## VWN2 (P63/mmc), no spin
DFT-r2SCAN results
shear modulus: 246 GPa
Young's modulus: 603 GPa

## TiRhGe (F-43m)
DFT-r2SCAN results
density: 7.27 g/cm³
cohesive energy: 5.36 eV/atom
states at Fermi level: 1.001 per eV per atom

## half-Heusler LiMgP
GW (G0W0@PBE) results
theoretical smallest direct gap: 3.453 eV

## Mg6BiSb3 (#156)
r2SCAN+rVV10 results
density: 4.54 g/cm³
energy above competing phases: 7 meV/atom
cohesive energy: 2.62 eV/atom

## BaFe2O4 (#162)
r2SCAN+U results
volume: 15.8 Å³/atom
experiment: BaFe2O4 (Cmc21): volume 15.47 Å³/atom (diffraction)

## Cr3TiO6 (P1)
r2SCAN+U results
density: 4.99 g/cm³
energy above competing phases: 19 meV/atom

## Y2Ru2Te (P63/mmc)
DFT-r2SCAN results
volume: 24.5 Å³/atom

## Pt2SBr2 (#119), no spin
DFT-PBE results
density: 7.31 g/cm³
cohesive energy: 3.71 eV/atom

## MgZnTe2 (#115), -1.5% biaxial strain in the (001) plane
DFT-PBEsol results
strain normal to the (001) plane: 1.733 %

## Hf2Ga (#140)
DFT-r2SCAN results
volume: 19.6 Å³/atom
experiment: volume 19.74 Å³/atom (diffraction)

## LaYGe3 (#67)
DFT-r2SCAN results
volume: 24.3 Å³/atom

## spinel MgMn2O4 (#141), double counting: following, kelvin: 600
PBEsol+DMFT at 600 K results
magnetic ions' share of the states at the poorer edge of the gap by DMFT, taken as 0 if there is no gap or a wide band sets it: 62 %

## ZrCoBi (F-43m), neutral Zr vacancy, 24-atom cell, from the pure elements
DFT-PBEsol results
defect formation energy: 3.99 eV

## ZrTi3O8 (#115), -3% uniaxial strain along [001]
GFN1-xTB (tight binding) results
energy relative to the unstrained cell: 1.979 meV/atom
uniaxial stress, positive in tension: -1.986 GPa

## BaMnIn2O5 (#140)
DFT-r2SCAN results
density: 7.08 g/cm³
energy above competing phases: 252 meV/atom
cohesive energy: 4.59 eV/atom

## Ti2VC3 (#139)
LDA (VWN) results
theoretical band gap: 0.00 eV

## HfTi3C4 (#123)
PET-MAD-S 1.6 (machine-learned potential) results
volume: 10.8 Å³/atom

## Tl3TaSe4 (I-43m)
HSE06@PBE results
theoretical smallest direct gap: 2.893 eV

## KI (Fm-3m)
r2SCAN+rVV10 results
volume: 43.1 Å³/atom
experiment: volume 43.78 Å³/atom (diffraction)

## rock-salt SrSe, at 4 GPa
GW (G0W0@PBE) results
theoretical band gap: 3.22 eV
experiment: SrSe (Fm-3m) at ambient pressure: band gap 3.81 eV (single crystal, optical spectra)

## Li3ZnSbO5 (#8), element: Sb
PBEsol, harmonic results
root-mean-square displacement of Sb along one axis at 298 K by PBEsol: 0.063 Å

## Fe7NiN2 (P4mm)
DFT-r2SCAN results
density: 7.44 g/cm³
energy above competing phases: 28 meV/atom
cohesive energy: 4.75 eV/atom
states at Fermi level: 0.50 per eV per atom

## rock-salt ScC (#225)
DFT-r2SCAN results
theoretical band gap: 0.00 eV
experiment: band gap 0 eV (a metal, no gap)

## Bi2GeI2 (#166)
rev-vdW-DF2 results
density: 6.70 g/cm³
energy above competing phases: 78 meV/atom
states at Fermi level: 0.00 per eV per atom

## Sr4NiPdCu2 (#187)
linear response in r2SCAN results
electron-phonon coupling λ in r2SCAN: 0.17

## zinc-blende BP (F-43m), at 5 GPa
DFT-PBE results
hole mass (harmonic mean over directions): 0.282 m_e
shear modulus (Hill average): 169.0 GPa
Young's modulus (Hill average): 386.4 GPa
elastic constant C11: 362.7 GPa
elastic constant C12: 89.32 GPa
experiment: BP (F-43m) at ambient pressure: shear modulus 136 GPa, Young's modulus 324 GPa, C11 315 GPa (293 K); BP (zincblende, F-43m) at ambient pressure: C12 100 GPa (298 K, Brillouin scattering)

## MgZnO2 (P-4m2), -1.6% biaxial strain in the (100) plane
PET-OMat-S+D3(BJ) (machine-learned potential) results
volume: 11.8 Å³/atom

## BiCdO3 (#146)
r2SCAN+D4 results
density: 8.55 g/cm³
energy above competing phases: 0 meV/atom

## LiCoAlH5 (#129)
DFT-PBE results
net moment: 0.00 μB/atom

## YBeAlSi2 (P3m1)
DFT-r2SCAN results
net moment: 0.00 μB/atom

## Cs2Si2S5 (I-42m)
HSEsol results
theoretical least direct gap: 3.79 eV
density: 2.90 g/cm³
energy above competing phases: 28 meV/atom

## rock-salt CaO (Fm-3m)
DFT-PBE results
shear modulus (Hill average): 74.30 GPa
Young's modulus (Hill average): 180.6 GPa
elastic constant C11: 202.2 GPa
elastic constant C12: 57.63 GPa
elastic constant C44: 75.67 GPa
Poisson's ratio (Hill average): 0.215
experiment: shear modulus 81.12 GPa (rock salt, 298 K, Hill average of single-crystal constants, pulse ultrasonics), Young's modulus 200 GPa (ceramic), C11 226 GPa, C12 62 GPa, C44 80.6 GPa (cubic), Poisson's ratio 0.21 (300 K, isotropic average from elastic moduli)